1. SrCa2O3 in P-3m1, no. 164: PET-OMAD-S (machine-learned potential) lowest zone-center optical phonon frequency (negative if imaginary) 116.1 cm⁻¹, isotropically averaged linear thermal expansion coefficient (TEC) at 300 K 12.84 10⁻⁶/K, in-plane (⊥ c) coefficient of linear thermal expansion at 300 K 13.42 10⁻⁶/K, c-axis coefficient of thermal expansion (CTE) at 300 K 11.67 10⁻⁶/K, mean Gruneisen parameter ⟨γ⟩ (300 K) 1.603, Cp at 300 K 132.60 J/(mol K)
2. FeIn2S4 (iron thioindate) in I-42m, no. 121: r²SCAN+rVV10 entropy of lattice vibrations at 50 K 31.5 J/(mol K), entropy of lattice vibrations at 100 K 79.8 J/(mol K), entropy of lattice vibrations at 200 K 163.1 J/(mol K), entropy of lattice vibrations at 298 K 223.3 J/(mol K), entropy of lattice vibrations at 600 K 338.8 J/(mol K), entropy of lattice vibrations at 1000 K 427.0 J/(mol K)
3. kotulskite (PdTe) in P63/mmc, +3.38% shear strain between [1-100] and [0001]: PBEsol+DMFT linear specific heat coefficient γ 2.356 mJ/(mol K²); vs lab value: PdTe (P63/mmc): Sommerfeld coefficient 6.3 mJ/(mol K²) (below 10 K, from the heat capacity, on a polycrystal)
4. RuSc2Si2 in C2/m, no. 12: r²SCAN, harmonic upper edge divided by lower edge of the lowest-frequency gap in the r2SCAN phonon spectrum (set to 1 without a gap) 1.06, ZPVE (r²SCAN) 44.6 meV per atom, r2SCAN phonon entropy Sph(298 K) 124.5 J/(mol K)
5. Rh7Er4Sb6 in Im-3m, no. 229: r²SCAN (remark: 4f levels left out) formation energy relative to the convex hull 0.0 meV per atom, total density of states (TDOS) at EF 0.46 per eV per atom, band value of the electronic specific heat coefficient 18.4 mJ/(mol K²), volumetric mass density 10.71 g/cm^3, formation enthalpy with spin-orbit coupling -0.957 eV/atom
6. ordered ZrIn0.8Al0.2 in P4/mmm, no. 123: r²SCAN formation energy relative to the convex hull 11 meV per atom, cohesive energy Ec 4.61 eV/atom, total density of states (TDOS) at EF 0.58 per eV per atom, band value of the electronic specific heat coefficient 2.72 mJ/(mol K²), volumetric mass density 7.31 g/cm^3
7. SnPt6Sc5 in Immm, no. 71: r²SCAN formation energy relative to the convex hull 45 meV per atom, cohesive energy Ec 5.99 eV/atom, total density of states (TDOS) at EF 0.47 per eV per atom, band value of the electronic specific heat coefficient 13.4 mJ/(mol K²), volumetric mass density 11.78 g/cm^3, formation enthalpy with spin-orbit coupling -1.161 eV/atom
8. Ta4Co3IrGe4 in R3m: PBEsol+DMFT linear specific heat coefficient γ 5.34 mJ/(mol K²)
9. Li8PbO6 (octalithium plumbate) in R-3, no. 148: r²SCAN entropy of lattice vibrations at 50 K 9 J/(mol K), entropy of lattice vibrations at 100 K 42 J/(mol K), entropy of lattice vibrations at 200 K 141 J/(mol K), entropy of lattice vibrations at 298 K 238 J/(mol K), entropy of lattice vibrations at 600 K 459 J/(mol K), entropy of lattice vibrations at 1000 K 640 J/(mol K)
10. In4Rh in P4/mmm, no. 123, (001) facet, 12.0 Å slab: PBEsol+DMFT linear specific heat coefficient γ 4.400 mJ/(mol K²)
11. SnVTe4 in C2/m: r²SCAN+rVV10 formation energy relative to the convex hull 92 meV per atom, cohesive energy Ec 3.35 eV/atom, total density of states (TDOS) at EF 0.46 per eV per atom, band value of the electronic specific heat coefficient 6.54 mJ/(mol K²), volumetric mass density 6.42 g/cm^3, formation enthalpy with spin-orbit coupling -0.284 eV/atom
12. VTaO4 in I41md, no. 109: r²SCAN+U entropy of lattice vibrations at 50 K 6.0 J/(mol K), entropy of lattice vibrations at 100 K 23.4 J/(mol K), entropy of lattice vibrations at 200 K 67.2 J/(mol K), entropy of lattice vibrations at 298 K 107.4 J/(mol K), entropy of lattice vibrations at 600 K 196.2 J/(mol K), entropy of lattice vibrations at 1000 K 268.8 J/(mol K)
13. Mg5PtZn4 in P4/mmm: r²SCAN formation energy relative to the convex hull 97 meV per atom, cohesive energy Ec 2.26 eV/atom, total density of states (TDOS) at EF 0.27 per eV per atom, band value of the electronic specific heat coefficient 6.5 mJ/(mol K²), volumetric mass density 5.67 g/cm^3, formation enthalpy with spin-orbit coupling -0.241 eV/atom
14. ScPd2Ga in Fm-3m: PBEsol+DMFT linear specific heat coefficient γ 4.424 mJ/(mol K²)
15. Ga6MnTb2 in Fm-3m, no. 225: r²SCAN formation energy relative to the convex hull 0.0 meV per atom, total density of states (TDOS) at EF 0.24 per eV per atom, band value of the electronic specific heat coefficient 5.13 mJ/(mol K²), volumetric mass density 7.92 g/cm^3, total magnetic moment μ_tot excluding 4f electrons 2.58 μB per formula unit
16. Co2Ni3Pt3Al4 in Pm: PBEsol+DMFT linear specific heat coefficient γ 42.40 mJ/(mol K²)
17. AuPd2Te4 in C2/m, no. 12: r²SCAN+rVV10 formation energy relative to the convex hull 102 meV per atom, cohesive energy Ec 3.44 eV/atom, total density of states (TDOS) at EF 0.52 per eV per atom, band value of the electronic specific heat coefficient 8.61 mJ/(mol K²), volumetric mass density 8.96 g/cm^3, formation enthalpy with spin-orbit coupling -0.191 eV/atom
18. Zn12Ir5Sr2 in R-3m, no. 166: r²SCAN formation energy relative to the convex hull 82 meV per atom, cohesive energy Ec 3.26 eV/atom, total density of states (TDOS) at EF 0.56 per eV per atom, band value of the electronic specific heat coefficient 25.3 mJ/(mol K²), volumetric mass density 10.14 g/cm^3, formation enthalpy with spin-orbit coupling -0.264 eV/atom
19. In2Pt3Ge in Cmcm, no. 63: r²SCAN formation energy relative to the convex hull 0.0 meV per atom, cohesive energy Ec 4.90 eV/atom, total density of states (TDOS) at EF 0.32 per eV per atom, band value of the electronic specific heat coefficient 4.50 mJ/(mol K²), volumetric mass density 12.98 g/cm^3, formation enthalpy with spin-orbit coupling -0.577 eV/atom
20. Sr4CaTe5 in I4/mmm: r²SCAN+rVV10 entropy of lattice vibrations at 50 K 73 J/(mol K), entropy of lattice vibrations at 100 K 193 J/(mol K), entropy of lattice vibrations at 200 K 348 J/(mol K), entropy of lattice vibrations at 298 K 445 J/(mol K), entropy of lattice vibrations at 600 K 617 J/(mol K), entropy of lattice vibrations at 1000 K 744 J/(mol K)
21. ordered FeSb0.5As1.5 in Pm, no. 6: r²SCAN formation energy relative to the convex hull 61 meV per atom, cohesive energy Ec 3.46 eV/atom, total density of states (TDOS) at EF 0.21 per eV per atom, band value of the electronic specific heat coefficient 1.47 mJ/(mol K²), volumetric mass density 7.38 g/cm^3, formation enthalpy with spin-orbit coupling -0.041 eV/atom
22. MoWTaHf in Cmm2, no. 35, in the unit cell of TiTaWMo: PBEsol+DMFT linear specific heat coefficient γ 8.696 mJ/(mol K²)
23. KAlP4O12 in C2/m: r²SCAN entropy of lattice vibrations at 50 K 22 J/(mol K), entropy of lattice vibrations at 100 K 74 J/(mol K), entropy of lattice vibrations at 200 K 184 J/(mol K), entropy of lattice vibrations at 298 K 281 J/(mol K), entropy of lattice vibrations at 600 K 511 J/(mol K), entropy of lattice vibrations at 1000 K 716 J/(mol K)
24. Ir2V5Nb in P-4m2, no. 115: r²SCAN formation energy relative to the convex hull 40 meV per atom, cohesive energy Ec 6.02 eV/atom, total density of states (TDOS) at EF 0.50 per eV per atom, band value of the electronic specific heat coefficient 9.44 mJ/(mol K²), volumetric mass density 10.78 g/cm^3, formation enthalpy with spin-orbit coupling -0.520 eV/atom
25. MnLaOTe2 in C2/m, no. 12: r²SCAN formation energy relative to the convex hull 61 meV per atom, cohesive energy Ec 4.74 eV/atom, total density of states (TDOS) at EF 0.23 per eV per atom, band value of the electronic specific heat coefficient 2.70 mJ/(mol K²), volumetric mass density 6.60 g/cm^3, formation enthalpy with spin-orbit coupling -1.830 eV/atom
26. Al2Zr5SiN in C2/m, no. 12: a learned potential, harmonic, at constant volume, without any electrons' part, on a structure that the potential relaxed and DFT didn't harmonic vibrational heat capacity at T = 298 K using a machine-learning force field (MLFF) 198.9 J/(mol K)
27. NbTiCAs in P-6m2, no. 187: PBEsol+DMFT linear specific heat coefficient γ 2.364 mJ/(mol K²)
28. Sn2TlCl6 in C2/m, no. 12: r²SCAN+rVV10 formation energy relative to the convex hull 127 meV per atom, cohesive energy Ec 3.04 eV/atom, total density of states (TDOS) at EF 0.14 per eV per atom, band value of the electronic specific heat coefficient 2.97 mJ/(mol K²), volumetric mass density 3.91 g/cm^3, formation enthalpy with spin-orbit coupling -1.111 eV/atom
29. Ni5Ga2Si in I4/mmm: r²SCAN formation energy relative to the convex hull 88 meV per atom, cohesive energy Ec 4.55 eV/atom, total density of states (TDOS) at EF 0.42 per eV per atom, band value of the electronic specific heat coefficient 7.84 mJ/(mol K²), volumetric mass density 8.55 g/cm^3
30. Zn4NiLa5 in P4/mmm, no. 123: r²SCAN formation energy relative to the convex hull 24 meV per atom, cohesive energy Ec 3.31 eV/atom, total density of states (TDOS) at EF 0.86 per eV per atom, band value of the electronic specific heat coefficient 20.3 mJ/(mol K²), volumetric mass density 6.60 g/cm^3
31. amorphous Ta50N30Si20: r²SCAN (remark: a learned potential made the glass) vibrational entropy (300 K) 3.08 k_B per atom, vibrational zero-point energy 53.9 meV per atom
32. Cu2SnSiBr12 in P-1: PBEsol+DMFT linear specific heat coefficient γ 39.23 mJ/(mol K²)